Simulation summary

Re (space group Fm-3m) | EAM (force field) | mean atomic volume 15 Å³ per atom [experiment: Re (P63/mmc): volume = 14.71 Å³/atom (diffraction)]
La₃GaN (space group #167) | DFT (r2SCAN) | mean atomic volume 26 Å³ per atom
3C-Ag | SCC-DFTB (tight binding) | mean atomic volume 19 Å³ per atom [experiment: volume = 17.06 Å³/atom (diffraction)]
MgZn(O₂)₂ (space group #10) | DFT (r2SCAN) | mean atomic volume 10 Å³ per atom
KMgPO₄ (space group #33) | r²SCAN+rVV10 | mean atomic volume 14 Å³ per atom
LiCrTiO₄ (space group #74) | r²SCAN+U | mean atomic volume 10 Å³ per atom
double perovskite Ba₂MgWO₆ | DFT (r2SCAN) | mean atomic volume 13 Å³ per atom [experiment: volume = 13.35 Å³/atom (diffraction)]
CsNa₂AuO₂ (space group #58) | DFT (r2SCAN) | mean atomic volume 20 Å³ per atom
Pb₂V₂O₇ (space group #2) | r²SCAN+rVV10 | mean atomic volume 14 Å³ per atom [experiment: Pb2V2O7 (P21/c): volume = 14.87 Å³/atom (diffraction)]
rhombohedral Sb (space group R-3m) | PET-OMAD-S (machine-learned potential) | mean atomic volume 30 Å³ per atom [experiment: volume = 30.20 Å³/atom (diffraction)]
Sr₃Ca₂SnS₆ (space group #1) | DFT (r2SCAN) | mean atomic volume 26 Å³ per atom
KPbHS2 (space group Cm) | r²SCAN+rVV10 | mean atomic volume 24 Å³ per atom